Calculated properties

With DFT-r2SCAN, we obtain for In1 O1 Sc3 (Pm3̄m) a lowest optical phonon at the zone centre (negative if imaginary) of 152.7 cm⁻¹. Calculations on Pb2 S1 Se3 Zn2 (R3m) (at the lattice parameters of Hg₂Zn₂SSe₃) with MACE-MPA-0 (machine-learned potential) yield a lowest optical phonon at the zone centre (negative if imaginary) of -42.47 cm⁻¹. Calculations on Mg2ZnO3 (C2/c) with DFT-PBEsol yield a lowest optical phonon at the zone centre (negative if imaginary) of 155.7 cm⁻¹, a mean lattice thermal conductivity at 300 K of 11.87 W/(m K) and a mean lattice thermal conductivity at 300 K with a single isotope of each element of 12.07 W/(m K). Calculations on N1 Ni3 Sn1 (Pm3̄m) (+3% (111) biaxial strain, out-of-plane dimension fixed) with optB88-vdW yield a lowest optical phonon at the zone centre (negative if imaginary) of -43.22 cm⁻¹. Calculations on Mn5Al2C3 (R-3m) with PET-OMat-S (machine-learned potential) yield a lowest optical phonon at the zone centre (negative if imaginary) of 68.40 cm⁻¹. Calculations on marcasite iron(II) disulfide (+1.5% biaxial strain parallel to (001)) with DFT-PBEsol yield a lowest optical phonon at the zone centre (negative if imaginary) of 205.3 cm⁻¹, a mean lattice thermal conductivity at 300 K of 56.47 W/(m K) and a mean lattice thermal conductivity at 300 K with a single isotope of each element of 61.05 W/(m K). In the lab, unstrained FeS2 (Pa-3) shows a thermal conductivity of 40 W/(m K) (polycrystal, 300 K). With DFT-HSE06, we obtain for Al1 Ga3 P3 Sb1 (Cm) a lowest optical phonon at the zone centre (negative if imaginary) of 63.77 cm⁻¹. Calculations on Br4 Cl2 Cs1 Li1 Sn1 (C2) with DFT-PBEsol yield a lowest optical phonon at the zone centre (negative if imaginary) of 28.38 cm⁻¹, a mean electronic relative permittivity of 3.046 and a long-wavelength refractive index (mean over directions) of 1.745.